Computed values

MgPd5Te (P4/mmm) by PBEsol -> average volume per atom 16.6 A^3/atom
PtSn (Pnma) by r²SCAN -> average volume per atom 19.6 A^3/atom [experimental value: PtSn (P63/mmc): volume = 19.78 Å³/atom (diffraction)]
Bi2CrSe4 (C2/m) by r2SCAN+rVV10 -> average volume per atom 25.9 A^3/atom
TaPd2 (Immm), -1.5% uniaxial strain along [001] by rVV10 -> average volume per atom 16.2 A^3/atom [experimental value: unstrained TaPd2 (Immm): volume = 15.36 Å³/atom (diffraction)]
VCo4Zn3 (I4/mmm) by r²SCAN -> average volume per atom 11.7 A^3/atom
NaAg2SnCl8 (P2/m) by r2SCAN+rVV10 -> average volume per atom 24.7 A^3/atom
CaCu2V2O8 (P2_1/c) by r²SCAN -> average volume per atom 13.0 A^3/atom
La6IrO12 (R-3), +2% biaxial strain in the (0001) plane by PBEsol -> average volume per atom 16.0 A^3/atom
stolzite (PbWO4), -0.5% uniaxial strain along [001] by HSE06 -> average volume per atom 15.3 A^3/atom [experimental value: unstrained PbWO4 (I41/a): volume = 15.28 Å³/atom (diffraction)]
CaPt4Bi (F-43m) by r²SCAN -> average volume per atom 18.8 A^3/atom
Hg4BeSe4Te (Imm2) by r2SCAN+rVV10 -> average volume per atom 27.5 A^3/atom
BaCaSn2Cl8 (P-1) by r2SCAN+rVV10 -> average volume per atom 30.6 A^3/atom
Ag2MnSiS4 (I-42m), spins parallel by LDA -> average volume per atom 19.9 A^3/atom
ScPtAuCu (Pmmm) by PBEsol -> average volume per atom 15.6 A^3/atom
ScZrS2 (R3m) by r²SCAN -> average volume per atom 17.8 A^3/atom
Ti6IrBi (Pm-3), +1% biaxial strain in the (001) plane by r²SCAN -> average volume per atom 17.1 A^3/atom